FePdPt2O6 (Cmmm); r2SCAN+U; Neel temperature 10 K; mean field temperature 18 K; Curie Weiss temperature -20 K; magnon bandwidth 2.7 meV; fastest magnon speed 1.1 km/s; slowest magnon speed 0.48 km/s
AgFe2GaTe4 (I-42m); r2SCAN meta-GGA; Neel temperature 304 K; mean field temperature 496 K; Curie Weiss temperature -502 K; magnon bandwidth 70 meV; fastest magnon speed 33 km/s; slowest magnon speed 15 km/s
monoclinic InScY2 (P21/m); r2SCAN meta-GGA; Neel temperature 117 K; mean field temperature 152 K; Curie Weiss temperature 30 K; magnon bandwidth 271 meV; fastest magnon speed 56 km/s; slowest magnon speed 33 km/s
orthorhombic Cu2La2O5 (Pbam); r2SCAN meta-GGA; Neel temperature 246 K; mean field temperature 450 K; Curie Weiss temperature -251 K; magnon bandwidth 398 meV; fastest magnon speed 180 km/s; slowest magnon speed 34 km/s [measured: Néel temperature = 120 K (by NMR and muon spin relaxation)]
orthorhombic MnLaCsS3 (Cmcm); r2SCAN meta-GGA; Neel temperature 35 K; mean field temperature 175 K; Curie Weiss temperature -236 K; magnon bandwidth 22 meV; fastest magnon speed 14 km/s; slowest magnon speed 0.80 km/s
tetragonal TiK2Cl4F (P4/mmm); r2SCAN+U+rVV10; Neel temperature 2.5 K; mean field temperature 3.6 K; Curie Weiss temperature -3.6 K; magnon bandwidth 1.8 meV; fastest magnon speed 1.3 km/s; slowest magnon speed 0.50 km/s
tetragonal MnAgF6 (I4/mmm); r2SCAN+U; Neel temperature 149 K; mean field temperature 232 K; Curie Weiss temperature 108 K; magnon bandwidth 152 meV; fastest magnon speed 6.9 km/s; slowest magnon speed 2.9 km/s
SrCrO(AsO4) (C2/c); r2SCAN+U; Neel temperature 36 K; mean field temperature 182 K; Curie Weiss temperature -168 K; magnon bandwidth 33 meV; fastest magnon speed 17 km/s; slowest magnon speed 1.0 km/s
monoclinic WRb2Br4F2 (C2/m); r2SCAN+U+rVV10; Neel temperature 3.0 K; mean field temperature 11 K; Curie Weiss temperature -10 K; magnon bandwidth 2.8 meV; fastest magnon speed 2.9 km/s
monoclinic Cu5Li8O10 (Cm); r2SCAN meta-GGA; Neel temperature 40 K; mean field temperature 70 K; Curie Weiss temperature -48 K; magnon bandwidth 46 meV; fastest magnon speed 18 km/s; slowest magnon speed 3.1 km/s
monoclinic FeLiP2O7 (P21); r2SCAN+U; Neel temperature 31 K; mean field temperature 44 K; Curie Weiss temperature -54 K; magnon bandwidth 5.1 meV; fastest magnon speed 3.1 km/s; slowest magnon speed 0.90 km/s [measured: Néel temperature = 26.9 K (by ac susceptibility, on a single crystal)]
orthorhombic MnN2H4SO4 (Pccn); r2SCAN meta-GGA; Neel temperature 14 K; mean field temperature 22 K; Curie Weiss temperature -25 K; magnon bandwidth 2.4 meV; fastest magnon speed 1.5 km/s; slowest magnon speed 0.69 km/s
Mn6O7F5 (C2); r2SCAN+U; Neel temperature 147 K; mean field temperature 234 K; Curie Weiss temperature 61 K; magnon bandwidth 68 meV; fastest magnon speed 3.7 km/s; slowest magnon speed 2.7 km/s
K2NiO2 (I4/mmm); r2SCAN+U; Neel temperature 6.3 K; mean field temperature 19 K; Curie Weiss temperature -29 K; magnon bandwidth 4.9 meV; fastest magnon speed 2.0 km/s
cubic MnZn3Se4 (P-43m); r2SCAN meta-GGA; Neel temperature 6.8 K; mean field temperature 11 K; Curie Weiss temperature -9.6 K; magnon bandwidth 2.8 meV; fastest magnon speed 0.94 km/s; slowest magnon speed 0.59 km/s
cubic CuRhCoGe (F-43m); r2SCAN meta-GGA; Neel temperature 189 K; mean field temperature 262 K; Curie Weiss temperature -446 K; magnon bandwidth 155 meV
hexagonal Cu2Rh3Ca (P6/mmm); r2SCAN meta-GGA; Neel temperature 261 K; mean field temperature 348 K; Curie Weiss temperature 245 K; magnon bandwidth 537 meV; fastest magnon speed 57 km/s
monoclinic WFeLiO4Cl (P21/m); r2SCAN+U; Neel temperature 32 K; mean field temperature 80 K; Curie Weiss temperature -82 K; magnon bandwidth 11 meV; fastest magnon speed 7.5 km/s; slowest magnon speed 0.30 km/s
orthorhombic Co2Mg3Sc2 (Cmmm); r2SCAN meta-GGA; Neel temperature 476 K; mean field temperature 756 K; Curie Weiss temperature 721 K; magnon bandwidth 937 meV
triclinic RuLiNa3O5 (P-1); r2SCAN meta-GGA; Neel temperature 72 K; mean field temperature 148 K; Curie Weiss temperature -12 K; magnon bandwidth 53 meV; fastest magnon speed 15 km/s; slowest magnon speed 4.3 km/s
tetragonal MnB2H8 (I41/acd); r2SCAN meta-GGA; Neel temperature 100 K; mean field temperature 158 K; Curie Weiss temperature -179 K; magnon bandwidth 16 meV; fastest magnon speed 7.8 km/s
SrRu2O6 (P63/mcm); r2SCAN meta-GGA; Neel temperature 323 K; mean field temperature 792 K; Curie Weiss temperature -899 K; magnon bandwidth 166 meV [measured: SrRu2O6 (P-31m): Néel temperature = 565 K (by neutron diffraction and magnetisation, on a powder)]
orthorhombic AlNb4Ti4 (Fmmm); r2SCAN meta-GGA (remark: With all its spins parallel, the crystal lies 7.4 meV per spin above this order in r2SCAN, which is far less than in the model. So its spins don't follow the model, and none of these values can be relied on); Neel temperature 399 K; mean field temperature 543 K; magnon bandwidth 375 meV; fastest magnon speed 38 km/s
Sr2YCo2GaO7 (Ima2); r2SCAN meta-GGA; Neel temperature 124 K; mean field temperature 240 K; Curie Weiss temperature -243 K; magnon bandwidth 47 meV; fastest magnon speed 18 km/s